Formula; Symmetry; Case; Theory; Remark; Result; lab value
SiC (silicon carbide); Imm2; at 2 GPa; HSE06; -; volume 11.1 Å^3/atom; SiC (R3m) at ambient pressure: volume = 10.33 Å³/atom (diffraction)
MoNi6Cu; P4/mmm; -; r2SCAN; -; "4d-projected electron count per Mo site in the occupied bands 5.4; occupied Mo 4d band center relative to the Fermi level -3.71 eV; 3d-projected electron count per Ni site in the occupied bands 8.8; occupied Ni 3d band center relative to the Fermi level -2.06 eV; 3d-projected electron count per Cu site in the occupied bands 9.8; occupied Cu 3d band center relative to the Fermi level -2.73 eV"; -
MgNiMnF6; P-31c; -; r²SCAN+U; -; "hull distance 15 meV per atom; mass density 4.01 g cm⁻³"; -
Ni (nickel); Pm-3n; -; PET-OMat-S (machine-learned potential); -; volume 11.0 Å^3/atom; Ni (Fm-3m): volume = 10.94 Å³/atom (293 K, diffraction)
VIr3; Pm-3m; -1.5% uniaxial strain along [001]; optB88-vdW; -; "DOS within ~0.2 eV of E_F 0.572 states/eV per atom; average electron speed at the Fermi level 4.727 10⁵ m/s; strain-induced change in total energy 4.053 meV per atom; applied uniaxial stress (σ > 0 for tension) -6.211 GPa"; -
AgPbF6; P-1; -; r2SCAN; -; electron effective mass m* 25.00 m_0; -
La3CoSiS7; P63; -; r2SCAN; -; "hull distance 9 meV per atom; cohesion energy 5.34 eV atom⁻¹; mass density 4.54 g cm⁻³"; -
cubic lanthanum oxide; Ia-3; -; GW (G0W0 from r²SCAN); -; "QP renormalization factor Z_VBM 0.76; quasiparticle weight at the conduction band minimum 0.83"; -
YO glass (atomic ratio Y:O = 40:60); -; Sr incorporated on the Y site, mean over sites; r2SCAN; "the same calculation in HSE06 failed its lab check; a learned potential made the glass"; (0/1-) level relative to the valence band maximum 0.39 eV; -
Hf2Mo; I4/mmm; on the lattice of Ti2Mo; HSE06; -; minimum optical phonon frequency ω_min at the Γ point (imaginary modes negative) 87.42 cm⁻¹; -
BSeF; R3m; at 600 K; r²SCAN+rVV10; -; lattice thermal conductivity along the c axis 1.4 W m-1 K-1; -
YZr2N3; P-3m1; spin-orbit: if heavy; r2SCAN; -; line resistivity at 8 nm linewidth and 300 K (square cross-section, r2SCAN with any spin-orbit coupling correction) 29.6 micro-ohm cm; -
Ca8H2As4O; I4/mmm; -; r2SCAN; -; energy separation between the two highest valence bands 0.12 eV; -
As2Te3 (arsenic telluride); P63; -; G0W0 from r²SCAN (with r²SCAN's spin-orbit coupling added); -; "minimum vertical band gap from one-shot GW with spin-orbit coupling 1.36 eV; calculated energy difference between the lowest direct and fundamental quasiparticle gaps (G₀W₀ including spin–orbit coupling) 0.00 eV"; -
NaPd2Si2; I4/mmm; (0 0 1) facet, sites: 2; RPA, on RPBE's structures; -; "RPA adsorption energy of H -0.08 eV; E_ads^RPA(CO) 0.08 eV; RPA adsorption energy of H relative to that of CO -0.16 eV"; -
MgRuGa5; P4/mmm; -; r2SCAN; -; "4d-projected electron count per Ru site in the occupied bands 7.6; occupied Ru 4d band center relative to the Fermi level -2.30 eV; 4s-projected electron count per Ga site in the occupied bands 1.1; occupied Ga 4s band center relative to the Fermi level -6.42 eV; 4p-projected electron count per Ga site in the occupied bands 2.1; occupied Ga 4p band center relative to the Fermi level -3.78 eV"; -
Hf5Ru6Al; Immm; -; r2SCAN; -; "Im ε_inter at ħω = 0.5 eV 23; Im ε_inter at ħω = 0.75 eV 14; Im ε_inter at ħω = 1 eV 13; Im ε_inter at ħω = 1.25 eV 20; Im ε_inter at ħω = 1.5 eV 25; Im ε_inter at ħω = 2 eV 23"; -
Co3Ag2Cu3; P3m1; -; EAM (force field); -; bulk elastic modulus 127 GPa; -
MgCrW2O8; Cmmm; -; r²SCAN+U; -; mass density 7.33 g cm⁻³; -
Ni(H2PO4)2·2H2O; P21/c; -; r²SCAN+U+rVV10; -; "main component V_zz of the EFG tensor at Ni -1.76 ×10²¹ V/m²; asymmetry parameter of the electric field gradient at Ni 0.10; abs(C_Q) for Ni 6.90 MHz; highest nuclear quadrupole resonance frequency of nickel 3.45 MHz; main component V_zz of the EFG tensor at P 3.15 ×10²¹ V/m²; asymmetry parameter of the electric field gradient at P 0.97"; -
Ba2YSe3; C2/m; at 600 K; r²SCAN+rVV10; -; "size of cubic forces relative to harmonic forces in per cent for classical thermal motion 26; percent of heat-carrying phonon scattering due to four-phonon processes 12; off-diagonal contribution to lattice thermal conductivity in percent 7"; -
AgSn2TeSe2; I4/mmm; -; r2SCAN; -; enthalpy of formation -0.29 eV atom⁻¹; -
CdI2-type vanadium(II) chloride; P-3m1; (0001) facet, Cl-terminated, with V beneath, from the bulk band edges; HSE06; -; CBM depth below vacuum 2.20 eV; -
La4SiTe3; I4/mmm; -; r²SCAN+rVV10; -; calculated E_g^SOC 0.00 eV; -